Calculated properties

| Formula | Symmetry | Case | Method | Remark | Result | experiment |
|---|---|---|---|---|---|---|
| orthorhombic ordered In0.75Ga0.25P0.75As0.25 | Amm2 | - | hybrid DFT (HSE06) | - | calculated E_gap 1.24 eV | - |
| Ag3PdCl6F2 | C2/m | - | DFT (r2SCAN) | - | magnetization M 0.08 Bohr magnetons per atom | - |
| tetragonal HfZrMoRh | P4mm | - | DFT (r2SCAN) | - | calculated band gap including spin-orbit coupling 0.00 eV | - |
| Fm-3m Co2MnGe(111) on R-3m TlErS2(0001) | - | - | r2SCAN+rVV10 | - | minimum interfacial distance 2.42 angstrom; interface dipole Δ 1.21 eV | - |
| trigonal Ta3Te4Se2 | P3m1 | - | r2SCAN+rVV10 | - | volume 26.5 Å³ per atom | - |
| rhombohedral IrCoNi2Al4 | R-3m | - | DFT (r2SCAN) | - | lattice parameter a 4.112 angstrom; unit cell dimension c 20.14 angstrom | - |
| TaNb2Ru | P4/mmm | - | DFT (r2SCAN) | - | g(EF) 0.43 per eV per atom | - |
| tetragonal HgP2 | P4_32_12 | Se_P, site 8b at 0.02 0.02 0.63 | r2SCAN with HSE06 band edges | - | (+1/-1) level relative to the valence band maximum 1.36 eV; (+1/-1) level's depth below the conduction band minimum 0.46 eV | - |
| Cs2CdFe(CN)6 | Fm-3m | - | DFT (r2SCAN) | - | ⟨V_Bader⟩(Cs) 42.1 Å^3; ⟨V_Bader⟩(Cd) 14.3 Å^3; ⟨V_Bader⟩(Fe) 7.8 Å^3; ⟨V_Bader⟩(C) 10.5 Å^3; ⟨V_Bader⟩(N) 22.2 Å^3 | - |
| tetragonal RbZn4As3 | P4/mmm | - | DFT (r2SCAN) | - | single-axis rms displacement u_rms (Rb, 0 K) 0.057 angstrom; single-axis rms displacement u_rms (Zn, 0 K) 0.053 angstrom; single-axis rms displacement u_rms (As, 0 K) 0.046 angstrom | - |
| cubic K2AgSb3O9 | Pn-3 | v_O, site 12f at 0.61 0.25 0.25, in the growth that favours it most | r2SCAN with HSE06 band edges | further charges may be stable | E_form (EF at midgap) 2.51 eV | - |
| trigonal Tl2ZrF6 | P-3m1 | +1% biaxial strain in the (0001) plane | DFT (PBEsol) | - | lowest zone-center optical phonon frequency (negative if imaginary) -30.15 cm^-1; ε∞ (isotropic average) 3.049; directionally averaged long-wavelength refractive index 1.746; Δn (ne − no) -0.040 | - |
| Ba3P2O8 (0001) (R-3m) covered by Cs2GeF6 (111) (Fm-3m) | - | - | r2SCAN+rVV10 with HSE06 band edges | - | valence-band offset (Cs2GeF6 minus Ba3P2O8) -4.31 eV; conduction-band offset (Cs2GeF6 minus Ba3P2O8) -2.58 eV | - |
| monoclinic Li3Sr2US6 | C2/m | - | DFT (r2SCAN) | - | nearest-neighbour bond length d(Li–S) 2.50 angstrom; nearest-neighbour bond length d(U–S) 2.64 angstrom; nearest-neighbour bond length d(Sr–S) 2.96 angstrom | - |
| Si (silicon) | - | - | DFT (r2SCAN) | - | bulk elastic modulus 97 GPa | bulk modulus = 99 GPa (diamond) |
| Cu3SbSe4 | I-42m | (102) surface | DFT (r2SCAN) | - | r²SCAN adsorption energy of O 2.02 eV; DFT-r2SCAN OH adsorption energy 0.50 eV; E_ads(O) − E_ads(OH) (r²SCAN) 1.53 eV | - |
| tetragonal Tl2HgGeSe4 | I-42m | - | r2SCAN+rVV10 | - | E_hull 0.0 meV/atom; atomisation energy per atom 2.94 eV per atom; crystal density 7.66 g/cm3; SOC-corrected formation energy -0.367 eV per atom | density = 7.716 g/cm³ (tetragonal, calculated from X-ray cell) |
| antifluorite magnesium silicide | - | +1% biaxial strain in the (001) plane | hybrid DFT (HSE06) | - | calculated smallest valence-to-conduction band gap at the same k-point 2.409 eV; total energy per atom referenced to zero strain 1.840 meV/atom; average in-plane stress (tensile positive) 1.378 GPa | unstrained Mg2Si (Fm-3m): smallest direct gap = 2.17 eV (roughly, at 77 K, by reflectivity) |
| orthorhombic Zr6CoS2 | Pnnm | - | DFT (r2SCAN) | - | formation energy -0.91 eV per atom | - |
| brannerite-type zinc metavanadate | C2/m | (201) surface, O termination above O | DFT (r2SCAN) | - | occupied surface-state energy referenced to the valence band top 0.17 eV; mean in-plane tensile surface stress 0.8 N/m | - |
| triclinic Li3SrAlO4 | P-1 | - | PBEsol, at the ground state's structure | - | estimated depth of the Ce³⁺ 5d level below the conduction band edge 1.66 eV | - |
| monoclinic Na3CrNp2S6 | C2/m | - | DFT (r2SCAN) | - | electron effective mass at 13° from [101] 1.1 m₀; me*[010] 3.1 m₀; electron effective mass at 12° from [10−1] 3.5 m₀ | - |
| Ga (001) (Cmce)/Sr3GaN3 (0001) (P6_3/m) stack | - | - | r2SCAN+rVV10 | this method failed a lab check: work of separation | work per unit area to separate the interface into two free surfaces 1.64 J/m^2 | - |
| trigonal Au2In2Sb | P3m1 | at 2 GPa | hybrid DFT (HSE06) | - | density of states within about 0.2 eV of the Fermi energy 0.322 states/eV per atom | - |